First-principles data

r²SCAN run on (01-12) rhombohedral Ba4BiO6 surface [R-3c, #167], outermost layer half a layer of Bi, subsurface O finished: outward displacement of the outermost Bi atoms relative to the slab centre = 0.15 Å
HSE06, on the structure from r2SCAN+rVV10 run on monoclinic CdAlSbS [Cc, #9] finished: high-frequency dielectric constant (HSE06) = 7.88
r2SCAN+U run on rhombohedral CuBe2CoO4 [R3m, #160] finished: ΔHf = -2.0 eV atom⁻¹
PBEsol run on rutile GeO2, applied [001]–[100] shear of +3.6% finished: wavenumber of the lowest-lying optical phonon at the Brillouin zone centre (negative if imaginary) = 147.5 cm^-1, orientationally averaged electronic relative permittivity εr,∞ = 4.472, n∞ (orientational average) = 2.115; vs experiment: unstrained GeO2 (P42/mnm): electronic permittivity 4.4 (along c); unstrained GeO2 (tetragonal, rutile, P42/mnm): refractive index 2.05
r²SCAN run on tetragonal Cs3AgF6 [I4/mmm, #139] finished: shear modulus = 10 GPa, Young's modulus E = 28 GPa
HSE06 run on rhombohedral Ca3Al2Te6 [R3, #146], (0001) plane strained biaxially by -3%, remaining dimensions unchanged finished: theoretical lowest direct band-gap energy E_dir = 1.875 eV
r2SCAN+rVV10 run on Ta(100) on top of NiSi3P4(100) (remark: this method failed a lab check: work of separation) finished: work of separation W_sep = 4.22 J/m^2
r2SCAN with HSE06 band edges run on a-Al2O3 covered by largely disordered Y3Sc, interfacial oxygen 7 nm⁻² (remark: a learned potential made the glass; doubtful) finished: hole Schottky barrier = 5.12 eV
r2SCAN+U+rVV10 run on triclinic C2H14CuF8N2O4V2 [P-1, #2] finished: fluorine phonon band centre = 290 cm^-1
r2SCAN+U run on triclinic Y5V2O12 [P-1, #2] finished: volumetric mass density = 5.07 g/cm3, energy above the convex hull of competing phases = 10 meV per atom
r²SCAN run on Sr2Zn3O5 [Immm], (010) surface, 6.3 Å film finished: conduction band minimum below the vacuum level = 2.8 eV
r²SCAN run on La2Pt3CuZn4 [P-4m2] finished: ρ × λ (worst axis) = 22.5 ×10⁻¹⁶ Ω m²
r2SCAN+rVV10 with HSE06 band edges run on wurtzite CdSe, Ti atom occupying a Cd lattice site (Ti_Cd), at the allowed chemical potentials that minimize its formation energy finished: defect formation energy E^f for a mid-gap Fermi level = 0.44 eV
HSE06 + SOC run on trigonal Ba3Y2WO9 [P-3m1, #164], n-type carriers finished: maximum power factor per unit relaxation time (PF/τ) at room temperature = 24 ×10¹⁰ W/(m K² s), maximum power factor per unit relaxation time (PF/τ) at 600 K = 39 ×10¹⁰ W/(m K² s), maximum power factor per unit relaxation time (PF/τ) at 900 K = 44 ×10¹⁰ W/(m K² s)
r²SCAN run on monoclinic CsCoSe2 [C2/m, #12] finished: highest zone-center phonon frequency of the computed cell = 264.3 cm^-1
HSE06 run on Mg3BN3 [P63/mmc], -0.8% biaxial strain in the (10-10) plane finished: theoretical lowest direct band-gap energy E_dir = 2.500 eV, strain energy = 0.997 meV per atom, average in-plane stress (tensile positive) = -1.621 GPa
r2SCAN+rVV10 shifted to the HSE06 gap run on RhBr2Cl [Fddd] finished: long-wavelength limit of the optical refractive index n∞ = 2.42, clamped-ion dielectric permittivity ε(∞) = 5.86, refractive index n (λ = 589 nm) = 2.63, static electronic birefringence = 0.172, Δn(589 nm) = 0.233, Abbe number Vd = 7.1
r2SCAN with HSE06 band edges run on Mg5Ga2–BeTe(110) interface (remark: this method failed its lab check) finished: electron Schottky barrier = 1.40 eV
HSE12s run on triclinic ordered Pt5Si0.5Ge0.5 [P-1, #2] (remark: doubtful: the cells may differ in a second way, such as a distortion that only some of them made, so their differences needn't come from the stated change) finished: density of states N(E) averaged over approximately EF ± 0.4 eV = 0.571 states/eV per atom
r²SCAN run on tetragonal ordered In0.5Al0.5P [I-42d, #122] finished: electron Fröhlich coupling constant = 0.316, conduction-band polaron binding energy = 15 meV, m*_pol (electron) = 0.38 m0, hole Fröhlich coupling constant = 0.404, hole polaron stabilization energy = 19 meV, averaged LO-phonon energy ELO = 46 meV
TASK run on 2H-SrNiO3 finished: directional harmonic mean hole mass ⟨1/mh*⟩⁻¹ = 3.705 m0
r²SCAN run on rhombohedral CaCu4Ge2 [R-3m, #166] finished: plasma frequency = 5.33 eV, Fermi velocity vF (rms) = 7.97 ×10⁵ m/s, ρλ = 14.0 ×10⁻¹⁶ Ω m², ħω_p,min = 2.43 eV, maximum plasma frequency = 6.30 eV, ρ0λ along the best axis = 10.2 ×10⁻¹⁶ Ω m²
PBEsol run on tetragonal Cu7Pb [I4/mmm, #139], keeping the Fe7Pb lattice finished: mean NN distance = 2.464 Å, mean first-shell distance at the Cu site = 2.622 Å
r²SCAN run on trigonal Li4CaSeI4 [P3m1, #156] finished: ΔHf = -1.5 eV atom⁻¹